Computed values

crystal	space group	system	method	result	measured
Pm3Pd20P6	Fm-3m, No. 225	-	r²SCAN, harmonic	upper edge divided by lower edge of the lowest-frequency gap in the r2SCAN phonon spectrum (set to 1 without a gap) 1.32; r2SCAN zero-point vibrational energy 27.9 meV/atom; S_vib(298 K, r2SCAN) 1096 J/(mol K)	-
RhSe	Cmcm	-	r²SCAN+rVV10	energy above the convex hull 181 meV/atom; atomization energy per atom 4.52 eV/atom; DOS at the Fermi level 0.88 per eV per atom; Sommerfeld constant without mass enhancement 4.16 mJ/(mol K²); density 7.12 g/cm^3	-
VSe2	R3m, No. 160	pressure: 4 GPa	PBEsol+DMFT	Sommerfeld constant 12.903 mJ/(mol K²)	-
LuCuSe2	C2/m, No. 12	-	GGA-PBEsol	lowest Γ-point phonon frequency excluding acoustic modes (imaginary reported as negative) 63.22 cm^-1; orientation-averaged linear thermal expansion coefficient αL(300 K) 13.64 ppm/°C; heat-capacity-weighted average of the mode Grüneisen parameters at 300 K 1.273; constant-pressure heat capacity (Cp) at 300 K 97.52 J/(mol K); standard entropy at 298.15 K 155.88 J/(mol K)	-
Ba3Pd4Zn2	C2/m, No. 12	-	r²SCAN	energy above the convex hull 43 meV/atom; atomization energy per atom 3.38 eV/atom; DOS at the Fermi level 0.45 per eV per atom; Sommerfeld constant without mass enhancement 9.63 mJ/(mol K²); density 6.90 g/cm^3	-
Pu5Si3	I4/mcm, No. 140	-	r²SCAN	energy above the convex hull 0.0 meV/atom; atomization energy per atom 4.37 eV/atom; DOS at the Fermi level 1.06 per eV per atom; Sommerfeld constant without mass enhancement 20.00 mJ/(mol K²); density 11.61 g/cm^3; ΔHf (incl. SOC) -0.577 eV/atom	density 11.98 g/cm³ (tetragonal), formation enthalpy -416 kJ/mol (polycrystal, 298 K, exchange reactions)
LiPaO3	Cmcm, No. 63	element: O	harmonic phonons in HSE06 (as a correction to r²SCAN's)	first phononic band gap edge ratio ω_top/ω_bottom from HSE06 (1 when there is no gap) 1.01; ZPE (HSE06) 65.9 meV/atom; vibrational entropy at 298 K (HSE06) 93.5 J/(mol K); lattice heat capacity at 298 K from HSE06 harmonic phonons 96.0 J/(mol K); average O phonon frequency (HSE06) 405 cm^-1; average force constant of oxygen (HSE06) 175 N/m	-
Ca8Pd2Al	C2/m, No. 12	-	r²SCAN	energy above the convex hull 69 meV/atom; atomization energy per atom 2.89 eV/atom; DOS at the Fermi level 0.59 per eV per atom; Sommerfeld constant without mass enhancement 15.3 mJ/(mol K²); density 2.72 g/cm^3	-
TiTaMo	I4mm, No. 107	double counting: fixed, bands: r2scan, kelvin: 600	r²SCAN+DMFT at 600 K with a fixed double counting	magnetic-ion character at the poorer band edge in DMFT, set to 0 if gapless or if a wide band determines the gap 0.00 %; electronic heat capacity coefficient by DMFT 10.14 mJ/(mol K²)	-
La2Cu2Sn	Cmmm, No. 65	-	r²SCAN	energy above the convex hull 53 meV/atom; atomization energy per atom 4.25 eV/atom; DOS at the Fermi level 0.70 per eV per atom; Sommerfeld constant without mass enhancement 8.25 mJ/(mol K²); density 7.16 g/cm^3; ΔHf (incl. SOC) -0.473 eV/atom	-
Ba3Zn2Sb4	C2/m, No. 12	-	r²SCAN+rVV10	energy above the convex hull 10 meV/atom; atomization energy per atom 3.28 eV/atom; DOS at the Fermi level 0.10 per eV per atom; Sommerfeld constant without mass enhancement 2.16 mJ/(mol K²); density 5.75 g/cm^3; ΔHf (incl. SOC) -0.927 eV/atom	-
SrTiIr	P4/nmm, No. 129	-	PBEsol+DMFT	Sommerfeld constant 8.838 mJ/(mol K²)	-
HfNbO4	P2_1/c, No. 14	-	r²SCAN	energy above the convex hull 88 meV/atom; atomization energy per atom 7.24 eV/atom; DOS at the Fermi level 0.12 per eV per atom; Sommerfeld constant without mass enhancement 1.62 mJ/(mol K²); density 7.55 g/cm^3; ΔHf (incl. SOC) -3.208 eV/atom	-
Ta2NbWC3	R3m, No. 160	-	PBEsol+DMFT	Sommerfeld constant 6.104 mJ/(mol K²)	-
CaPdAuGe	P4/nmm, No. 129	-	r²SCAN	energy above the convex hull 66 meV/atom; atomization energy per atom 4.05 eV/atom; DOS at the Fermi level 0.45 per eV per atom; Sommerfeld constant without mass enhancement 4.24 mJ/(mol K²); density 8.59 g/cm^3; ΔHf (incl. SOC) -0.675 eV/atom	-
A15 V3Ge	-	under +3.6% shear between [001] and [110]	PBEsol+DMFT	Sommerfeld constant 22.996 mJ/(mol K²)	V3Ge (Pm-3n): Sommerfeld coefficient 32.32 mJ/(mol K²) (by relaxation calorimetry, on a polycrystal)
alpha-LaS2	-	-	r²SCAN	Cv (T = 50 K) 19.2 J/(mol K); Cv (T = 100 K) 43.8 J/(mol K); Cv (T = 200 K) 63.6 J/(mol K); Cv (T = 298 K) 69.3 J/(mol K); Cv (T = 600 K) 73.2 J/(mol K); Cv (T = 1000 K) 74.4 J/(mol K)	-
Sc6Si2Se3S	C2/m	-	r²SCAN	energy above the convex hull 19 meV/atom; atomization energy per atom 5.24 eV/atom; DOS at the Fermi level 0.33 per eV per atom; Sommerfeld constant without mass enhancement 9.4 mJ/(mol K²); density 4.10 g/cm^3	-
MgAl6SiSb8	P-42m, No. 111	-	a learned potential, quasi-harmonic to first order, at constant pressure, without any electrons' part, on a structure that the potential relaxed and DFT didn't	Cp at 300 K (MLIP) 363 J/(mol K)	-
Fe2SiP	Pmc2_1, No. 26	-	r²SCAN	energy above the convex hull 55 meV/atom; atomization energy per atom 4.65 eV/atom; DOS at the Fermi level 0.42 per eV per atom; Sommerfeld constant without mass enhancement 4.00 mJ/(mol K²); density 6.08 g/cm^3	-
La2Ru12Si7	P-6, No. 174	-	r²SCAN	energy above the convex hull 63 meV/atom; atomization energy per atom 6.10 eV/atom; DOS at the Fermi level 0.86 per eV per atom; Sommerfeld constant without mass enhancement 42.8 mJ/(mol K²); density 8.80 g/cm^3	-
MgAu5Zn	P4/mmm, No. 123	-	r²SCAN	energy above the convex hull 27 meV/atom; atomization energy per atom 3.18 eV/atom; DOS at the Fermi level 0.29 per eV per atom; Sommerfeld constant without mass enhancement 4.83 mJ/(mol K²); density 14.41 g/cm^3; ΔHf (incl. SOC) -0.285 eV/atom	-
MgAl2Se4	R-3m, No. 166	-	r²SCAN+rVV10	Cv (T = 50 K) 46.2 J/(mol K); Cv (T = 100 K) 96.6 J/(mol K); Cv (T = 200 K) 142.8 J/(mol K); Cv (T = 298 K) 158.2 J/(mol K); Cv (T = 600 K) 170.1 J/(mol K); Cv (T = 1000 K) 172.9 J/(mol K)	-
YNiZnGa2	I-4m2, No. 119	-	r²SCAN	energy above the convex hull 64 meV/atom; atomization energy per atom 3.72 eV/atom; DOS at the Fermi level 0.57 per eV per atom; Sommerfeld constant without mass enhancement 6.70 mJ/(mol K²); density 6.89 g/cm^3	-
Ti3Pt3Ge2Si	P-62m	-	PBEsol+DMFT	Sommerfeld constant 12.294 mJ/(mol K²)	-
TiTa3Mo4	P4/mmm, No. 123	-	r²SCAN	energy above the convex hull 34 meV/atom; atomization energy per atom 6.53 eV/atom; DOS at the Fermi level 1.02 per eV per atom; Sommerfeld constant without mass enhancement 19.20 mJ/(mol K²); density 12.33 g/cm^3; ΔHf (incl. SOC) -0.150 eV/atom	-
Bi6MnTe10	R-3m, No. 166	-	r²SCAN+rVV10	S_vib at 50 K 182 J/(mol K); S_vib at 100 K 406 J/(mol K); S_vib at 200 K 680 J/(mol K); S_vib at 298 K 845 J/(mol K); S_vib at 600 K 1139 J/(mol K); S_vib at 1000 K 1355 J/(mol K)	-
Sr2AgHfS5	Cmc2_1, No. 36	-	r²SCAN	energy above the convex hull 87 meV/atom; atomization energy per atom 4.71 eV/atom; DOS at the Fermi level 0.31 per eV per atom; Sommerfeld constant without mass enhancement 6.57 mJ/(mol K²); density 4.96 g/cm^3; ΔHf (incl. SOC) -1.648 eV/atom	-
MnH2Se2	C2/m	-	r²SCAN+rVV10	energy above the convex hull 23 meV/atom; atomization energy per atom 3.10 eV/atom; DOS at the Fermi level 0.09 per eV per atom; Sommerfeld constant without mass enhancement 1.05 mJ/(mol K²); density 3.83 g/cm^3	-
CaZnP	C2/m, No. 12	-	r²SCAN	S_vib at 50 K 7.2 J/(mol K); S_vib at 100 K 27.6 J/(mol K); S_vib at 200 K 65.4 J/(mol K); S_vib at 298 K 92.4 J/(mol K); S_vib at 600 K 142.5 J/(mol K); S_vib at 1000 K 180.3 J/(mol K)	-
Sc2InC	R-3m, No. 166	-	r²SCAN	energy above the convex hull 6 meV/atom; atomization energy per atom 5.20 eV/atom; DOS at the Fermi level 0.27 per eV per atom; Sommerfeld constant without mass enhancement 2.60 mJ/(mol K²); density 4.86 g/cm^3	-
La2AsO2	I4/mmm, No. 139	-	r²SCAN	energy above the convex hull 73 meV/atom; atomization energy per atom 6.19 eV/atom; DOS at the Fermi level 0.21 per eV per atom; Sommerfeld constant without mass enhancement 2.55 mJ/(mol K²); density 5.94 g/cm^3	-